First-principles data

According to DFT (r2SCAN), MgBe₄O₅ (space group P2₁) has a magnetic moment of 0.00 μB per atom.
At the DFT (r2SCAN) level, Pd₆As (space group P4/mmm) shows a width of the hyperbolic range of photon energy of 0.00 eV, a chroma C* of 3, a lightness L* of 80, a redness a* of 2, a yellowness b* of 2 and a least plasma energy over polarisations of 4.32 eV.
Experimentally, BaFe2O4 (hexagonal, P63/mmc) has a density of 4.78 g/cm³ (298 K, X-ray). At the r2SCAN+U level, barium monoferrite (space group Ima2) shows a density of 4.73 g/cm³.
In the lab, PbI2 (P-3m1) shows a highest zone-centre phonon of 93.97 cm⁻¹ (film, Raman spectroscopy). According to r2SCAN+rVV10, 2H-lead iodide (remark: without LO-TO splitting) has a highest zone-center phonon of 114 cm⁻¹.
When Cs2Te (Pnma) is measured, the density is 4.3 g/cm³ (pycnometric). According to DFT (PBE), Cs2Te (space group P42/mnm) has a density of 2.94 g/cm³ and a cohesive energy of 2.23 eV/atom.
According to DFT (r2SCAN), Lu₂Au₃Hg (space group P4mm) has a density of 15.49 g/cm³, a cohesive energy of 4.02 eV/atom and a states at Fermi level of 0.225 per eV per atom.
According to DFT (r2SCAN), BiInS₃ (space group Pnma) has a density of 5.69 g/cm³, an energy above competing phases of -6 meV/atom and a cohesive energy of 3.31 eV/atom.
According to r2SCAN, Reuss's bound at 300 K, BaTaNbO₆ (space group Pmc2₁) has a Reuss bulk modulus at 300 K by r2SCAN of 116.9 GPa.
Experiment gives InI (Cmcm) a formation enthalpy of -116.3 kJ/mol, or -0.6027 eV/atom (298 K). At the MACE-MPA-0 (machine-learned potential) level, InI (space group P63/mmc) (remark: doubtful: it relaxed to a cell whose proportions differ from the given one's by over 8%) shows a formation energy of -0.60 eV per atom.
According to DFT (LDA), a sheet of SnBiSbTe4 (space group R3m) (2 layers) has a cleavage energy of 0.33 J/m².
At the DFT (PBE) level, Eu₂OSe (space group R-3m) shows a volume of 21.6 Å³ per atom.
At the VASP (PBEsol with hybrid band edges) level, SiGe alloy (Ge fraction: 10%, dopant: Ga, doping level: 10^19.15/cm³, growth temperature: 800 °C) shows a log10 of the holes per cm³ of 19.15, a log10 of the compensating charge per cm³ of 13 and a supersaturation of -0.105 eV.
According to DFT (r2SCAN), MgNi3InSe2 (space group R-3m) has a density of 6.61 g/cm³, an energy above competing phases of 160 meV/atom, a cohesive energy of 3.76 eV/atom and a states at Fermi level of 0.27 per eV per atom.
At the the learned potential PET-MAD, at its own relaxed structure and not DFT's level, NaLa2Zn5I2 (space group R-3m) shows a volume in a learned potential, at its own relaxed structure of 24.56 Å³ per atom, a formation energy in a learned potential, at its own relaxed structures of -0.770 eV per atom and an energy above rivals in a learned potential, at its own relaxed structures of 46 meV per atom.
As measured, InSb (F-43m) has a volume of 34.12 Å³/atom (diffraction). At the revPBE level, wurtzite indium antimonide (space group P6₃mc) shows a volume of 37.2 Å³ per atom.
According to r2SCAN+U+rVV10, iron(III) iodide (space group C2/m) has a density of 4.54 g/cm³ and an energy above competing phases of 113 meV/atom.
Measurements on unstrained Ga0.5In0.5As (alloy, F-43m) find a band gap of 0.81 eV. At the hybrid DFT (HSE06) level, InGaAs₂ (space group R3m) (lattice fixed to that of InGaP₂) shows a calculated smallest direct gap of 1.097 eV.
At the DFT (r2SCAN) level, Cu₃O₄ (space group Fm-3m) (treated as non-magnetic) shows a density of 4.84 g/cm³, a cohesive energy of 3.78 eV/atom and a states at Fermi level of 0.56 per eV per atom.
At the r2SCAN+U level, BaLa₂Cr₂TiO₉ (space group Cmmm) shows a calculated least direct gap of 2.32 eV.
According to SevenNet-l3i5 (machine-learned potential), MgGeN2 (space group P3m1) has a volume of 12.3 Å³ per atom.
According to DFT (r2SCAN), LiMnRhGa (space group F-43m) has a largest atomic moment of 3.86 μB, a magnetisation of 0.00 T, a size of the spin polarisation at Fermi level of 0.0 % and a lead of parallel spins over the best other order of -151 meV per magnetic atom.
According to MACE-MPA-0 (machine-learned potential), GaBAsSb (space group R3m) ((0001) in-plane biaxial strain of +0.8%) has a lowest optical phonon at the zone centre (negative if imaginary) of 71.73 cm⁻¹.
According to DFT (PBEsol), Ra₂Ba₄O (space group C222) has a magnetic moment of 0.00 μB per atom.
At the hybrid DFT (HSE06) level, KOH (space group P21/c) shows a calculated least direct gap of 5.62 eV.
According to DFT (r2SCAN), SrCaZn₄P₄ (space group C2/m) has a hole mass (harmonic mean over directions) of 0.239 m_e and an energy of mixing from CaZn2P2 and SrZn2P2 in the P-3m1 structure of 5.942 meV/atom.
As measured, Pt3Lu (Pm-3m) has a = 4.027 Å (X-ray powder diffraction). At the DFT (PBEsol) level, L12 Pt₃Lu shows a density of 19.38 g/cm³, a mean distance to the nearest neighbour of 2.845 Å, a lattice constant a of 4.023 Å and a mean distance from the Lu site to its 12 nearest neighbours of 2.845 Å.
Experiment gives unstrained BaSe (Fm-3m) a bulk modulus of 41.5 GPa. At the DFT (PBEsol) level, rocksalt barium selenide ((001) in-plane biaxial strain of +0.5%) shows a bulk modulus of 39 GPa.
According to DFT (PBEsol), Al₂TaNbO₈ (space group Cm) (uniaxial strain ∥ [100]: +2%) has a calculated band gap of 3.01 eV.
At the RPBE level, Y3PdC (space group Cmcm) (compare: mixture) shows a band gap in RPBE of 0.00 eV.
According to DFT (PBEsol), Ta₂WN₃ (space group P-6m2) has a resistivity times mean free path, ρλ (in the basal plane) of 10.62 10⁻¹⁶ Ω m², a resistivity times mean free path, ρλ (along c) of 16.06 10⁻¹⁶ Ω m², a Poisson's ratio (Hill average) of 0.264, a longitudinal speed of sound in a polycrystal of 6.486 km/s, a transverse speed of sound in a polycrystal of 3.671 km/s and an elastic Debye temperature of 556.3 K.
According to DFT (PBEsol), TiAgCuW (space group P4mm) (remark: doubtful) has a largest spin moment on one atom of 0.133 μB.
According to PBEsol+DMFT at 600 K, paramagnetic, Li₂CrMn₂As₃ (space group R-3m) (double counting: following, kelvin: 600) has a gap of the paramagnet by DMFT of 0.0 eV, a paramagnet's largest lasting local moment along one axis by DMFT of 4.6 μB and a largest instantaneous local moment along one axis by DMFT of 4.62 μB.